Simulation summary

trigonal GdO4Rb2Y in P-3m1
functional: r2SCAN shifted to the HSE06 gap
onset of direct absorption at 1 per μm: 5.39 eV
theoretical onset above band gap: 0.18 eV
onset of direct absorption at 10 per μm: 5.70 eV
direct absorption at 589 nm: 0.00 per μm
efficiency of an ideal solar cell 0.5 μm thick by direct absorption: 0.0 %

(H3O)SbF6 in I213
functional: r2SCAN+rVV10
shear modulus: 12.5 GPa
Young's modulus: 32.3 GPa
Poisson ratio: 0.29
density: 3.44 g/cm³
hydrostatic bulk modulus: 26.1 GPa
universal anisotropy index: 0.37

monoclinic C2NdPa in P2/m
functional: HSE06
volume: 18 Å³ per atom

Ti2Ag in I4/mmm
functional: optB88-vdW
formation energy: -0.1 eV per atom
expt.: formation enthalpy = -6.901 kJ/mol (powder, direct synthesis calorimetry)

triclinic Cl6In2KTi in P-1
functional: r2SCAN+U+rVV10 shifted to the HSE06 gap
theoretical onset above band gap: 0.26 eV
onset of direct absorption at 10 per μm: 3.56 eV
direct absorption at 589 nm: 0.00 per μm
efficiency of an ideal solar cell 0.5 μm thick by direct absorption: 4.7 %

tetragonal LaMg2Si2 in I4/mmm
functional: r²SCAN
formation energy: -0.5 eV per atom

monoclinic Gd2O11Te4 in C2/c
functional: r²SCAN
electron mass (at 14° from c): 1.4 m_e
electron mass (along b): 3.0 m_e
electron mass (at 14° from the normal to the bc plane): 4.3 m_e

orthorhombic Ag2Se3Sn in Cmc2_1
functional: r2SCAN+rVV10
mean Bader charge (Ag): 0.33 e
mean Bader charge (Sn): 1.25 e
mean Bader charge (Se): -0.64 e

triclinic MnO6ScTl2 in P1
functional: r²SCAN
Curie Weiss temperature: -34 K

monoclinic dizinc stannate in C2/m
functional: GGA-PBEsol
formation energy: -1.6 eV per atom

tetragonal CrO6TiW in P4_2nm
functional: r2SCAN+U and HSE06
highest polar longitudinal frequency: 801 cm-1

orthorhombic CoFe4 in Fmmm, (010) surface plane, 7.9 Å film
functional: BEEF-vdW
density of states within about 0.2 eV of the Fermi level: 0.883 states/eV per atom
spin polarisation near the Fermi level: -57.71 %
largest spin moment on one atom: 2.776 μB